Simulation summary

crystal	symmetry	system	functional	result	measured
monoclinic C₅H₄Br₂OS₂	C2/c, monoclinic	-	rVV10	shear modulus (Hill average) 8.15 GPa; Young's modulus (Hill average) 20.76 GPa; Poisson's ratio (Hill average) 0.273	-
tetragonal LaY₂Cu	P4/mmm, tetragonal	-	SevenNet-0 (machine-learned potential)	shear modulus (Hill average) 10.73 GPa; Young's modulus (Hill average) 29.92 GPa; elastic constant C11 70.51 GPa; elastic constant C12 35.20 GPa; elastic constant C13 38.17 GPa; elastic constant C33 60.34 GPa	-
BaY3Ru	Pmma	-	PET-MAD-S 1.6 (machine-learned potential)	shear modulus (Hill average) 16.10 GPa; Young's modulus (Hill average) 39.45 GPa; Poisson's ratio (Hill average) 0.225; longitudinal speed of sound in a polycrystal 3.055 km/s; transverse speed of sound in a polycrystal 1.820 km/s; elastic Debye temperature 184.2 K	-
trigonal CaSbAsO₆	P3̄1m, trigonal	-	MACE-MPA-0 (machine-learned potential)	shear modulus (Hill average) 55.95 GPa; Young's modulus (Hill average) 143.2 GPa; elastic constant C11 252.8 GPa; elastic constant C12 110.1 GPa; elastic constant C13 49.94 GPa; elastic constant C33 128.3 GPa	-
monoclinic Ni₄Fe₄CoPd₅	Pm, monoclinic	-	SevenNet-l3i5 (machine-learned potential)	shear modulus (Hill average) 55.45 GPa; Young's modulus (Hill average) 147.7 GPa; highest zone-centre vibration of the computed cell 343.5 cm⁻¹; energy of mixing from Ni2Fe2Co3 and Ni2Fe2Pd3 in the R3m structure 1.012 meV/atom; Poisson's ratio (Hill average) 0.331; longitudinal speed of sound in a polycrystal 4.760 km/s	-
tetragonal Ti₃Co₅	P4/mmm, tetragonal	-	EAM (force field)	shear modulus (Hill average) 36.45 GPa; Young's modulus (Hill average) 100.8 GPa; elastic constant C11 148.3 GPa; elastic constant C12 141.3 GPa; elastic constant C13 136.4 GPa; elastic constant C33 164.6 GPa	-
Ba2Pt6GeAs	R-3m	-	PET-MAD-S 1.6 (machine-learned potential)	shear modulus (Hill average) 33.92 GPa; Young's modulus (Hill average) 92.96 GPa; elastic constant C11 190.7 GPa; elastic constant C12 93.12 GPa; elastic constant C13 87.89 GPa; elastic constant C33 162.0 GPa	-
Ni3PtCu3	R3m	-	SevenNet-l3i5 (machine-learned potential)	shear modulus (Hill average) 57.43 GPa; Young's modulus (Hill average) 155.1 GPa; elastic constant C11 318.4 GPa; elastic constant C12 170.3 GPa; elastic constant C13 108.4 GPa; elastic constant C33 208.7 GPa	-
orthorhombic Ti₃Fe₅RuSi₃	Imm2, orthorhombic	-	BEEF-vdW	shear modulus (Hill average) 142.4 GPa; Young's modulus (Hill average) 353.9 GPa; Poisson's ratio (Hill average) 0.242; longitudinal speed of sound in a polycrystal 7.697 km/s; transverse speed of sound in a polycrystal 4.488 km/s; elastic Debye temperature 649.1 K	-
monoclinic CaScLiS₃	C2/m, monoclinic	-	PET-MAD-S 1.6 (machine-learned potential)	shear modulus (Hill average) 39.08 GPa; Young's modulus (Hill average) 97.30 GPa; Poisson's ratio (Hill average) 0.245; longitudinal speed of sound in a polycrystal 6.582 km/s; transverse speed of sound in a polycrystal 3.826 km/s; elastic Debye temperature 469.5 K	-
tetragonal PtNi₆Cu	P4/mmm, tetragonal	-	MACE-MPA-0 (machine-learned potential)	shear modulus (Hill average) 89.04 GPa; Young's modulus (Hill average) 232.2 GPa; elastic constant C11 272.5 GPa; elastic constant C12 159.5 GPa; elastic constant C13 162.4 GPa; elastic constant C33 263.7 GPa	-
PbCd3Se2Te2	Amm2	-	PET-MAD-S 1.6 (machine-learned potential)	shear modulus (Hill average) 12.95 GPa; Young's modulus (Hill average) 34.53 GPa; Poisson's ratio (Hill average) 0.334; longitudinal speed of sound in a polycrystal 2.920 km/s; transverse speed of sound in a polycrystal 1.459 km/s; elastic Debye temperature 152.4 K	-
KTaO3	Pm-3m	-	r²SCAN	shear modulus (Hill average) 135.3 GPa; Young's modulus (Hill average) 334.0 GPa; elastic constant C11 462.1 GPa; elastic constant C12 82.84 GPa; elastic constant C44 107.7 GPa	shear modulus 124 GPa, Young's modulus 316 GPa, C11 393.6 GPa, C12 102.7 GPa (cubic perovskite, single crystal, Brillouin scattering), C44 109 GPa (at room temperature)
orthorhombic Fe₂CuCo₂NiCdGa	Pmm2, orthorhombic	superlattice, 1/1 stacking	SevenNet-l3i5 (machine-learned potential)	shear modulus (Hill average) 48.28 GPa; Young's modulus (Hill average) 131.0 GPa; highest zone-centre vibration of the computed cell 251.8 cm⁻¹; Poisson's ratio (Hill average) 0.357; longitudinal speed of sound in a polycrystal 4.983 km/s; transverse speed of sound in a polycrystal 2.350 km/s	-
Ge2SSe	P4/mmm	-	DFT-LDA	shear modulus (Hill average) 54.37 GPa; Young's modulus (Hill average) 130.5 GPa; elastic constant C11 141.8 GPa; elastic constant C12 68.86 GPa; elastic constant C13 7.32 GPa; elastic constant C33 203.0 GPa	-
cubic CaSi₂	P4₃32, cubic	-	r²SCAN	shear modulus (Hill average) 26.15 GPa; Young's modulus (Hill average) 69.69 GPa; elastic constant C11 86.37 GPa; elastic constant C12 61.03 GPa; elastic constant C44 42.29 GPa; Poisson's ratio (Hill average) 0.333	-
tetragonal Sc₄ZrFe₅	P4/mmm, tetragonal	-	MACE-MPA-0 (machine-learned potential)	shear modulus (Hill average) 45.71 GPa; Young's modulus (Hill average) 121.4 GPa; elastic constant C11 194.7 GPa; elastic constant C12 80.22 GPa; elastic constant C13 78.26 GPa; elastic constant C33 198.2 GPa	-
trigonal CsCdTlCl₆	P312, trigonal	-	rev-vdW-DF2	shear modulus (Hill average) 5.09 GPa; Young's modulus (Hill average) 13.70 GPa; elastic constant C11 30.62 GPa; elastic constant C12 18.11 GPa; elastic constant C13 11.71 GPa	-
trigonal LiNaGeF₆	P312, trigonal	-	PET-MAD-S 1.6 (machine-learned potential)	shear modulus (Hill average) 23.13 GPa; Young's modulus (Hill average) 57.98 GPa; elastic constant C11 83.23 GPa; elastic constant C12 29.87 GPa; elastic constant C13 21.57 GPa; elastic constant C33 52.22 GPa	-
tetragonal BaAgC₂	P4/mmm, tetragonal	-	SevenNet-l3i5 (machine-learned potential)	shear modulus (Hill average) 25.02 GPa; Young's modulus (Hill average) 66.90 GPa; elastic constant C11 141.9 GPa; elastic constant C12 40.11 GPa; elastic constant C13 30.29 GPa; elastic constant C33 132.5 GPa	-
rhombohedral ZrTi₃Te₈	R3̄m, rhombohedral	-	r2SCAN+D3(BJ)	shear modulus (Hill average) 14.20 GPa; Young's modulus (Hill average) 36.36 GPa; elastic constant C11 74.36 GPa; elastic constant C12 17.95 GPa; elastic constant C13 11.27 GPa; elastic constant C33 35.96 GPa	-
cubic AlPb₃	Pm3̄m, cubic	-	EAM (force field)	shear modulus (Hill average) 13.65 GPa; Young's modulus (Hill average) 37.76 GPa; highest zone-centre vibration of the computed cell 116.8 cm⁻¹; energy of mixing from Pb and Al in the Fm-3m structure 158.2 meV/atom; Poisson's ratio (Hill average) 0.384; longitudinal speed of sound in a polycrystal 2.710 km/s	-
hexagonal SrMg₅	P6/mmm, hexagonal	-	MACE-MPA-0 (machine-learned potential)	shear modulus (Hill average) 5.89 GPa; Young's modulus (Hill average) 16.46 GPa; elastic constant C11 54.65 GPa; elastic constant C12 19.38 GPa; elastic constant C13 17.54 GPa; elastic constant C33 31.11 GPa	-
Y4AuCd	P4/mmm	-	MACE-MPA-0 (machine-learned potential)	shear modulus (Hill average) 23.48 GPa; Young's modulus (Hill average) 61.26 GPa; elastic constant C11 78.66 GPa; elastic constant C12 30.00 GPa; elastic constant C13 45.22 GPa; elastic constant C33 74.11 GPa	-